First-principles data

L12 Ni₃Fe in Pm-3m by PBEsol => elastic constant C12 179.0 GPa, elastic constant C44 148.2 GPa, largest spin moment on one atom 2.870 μB, Poisson's ratio (Hill average) 0.291, longitudinal speed of sound in a polycrystal 6.391 km/s, transverse speed of sound in a polycrystal 3.469 km/s; vs experimental value: C12 = 148 GPa (298 K), C44 = 123 GPa (rectangular parallelepiped resonance), ordered moment = 2.97 μB (Cu3Au type (L1_2), for Fe, 298 K, neutron diffraction and magnetization)
MnPt₂Sb in I4/mmm by PBEsol => elastic constant C12 136.7 GPa, elastic constant C13 154.5 GPa, elastic constant C33 242.1 GPa, elastic constant C44 29.21 GPa, largest spin moment on one atom 3.634 μB, magnetocrystalline anisotropy (positive for an easy axis) -0.312 meV/atom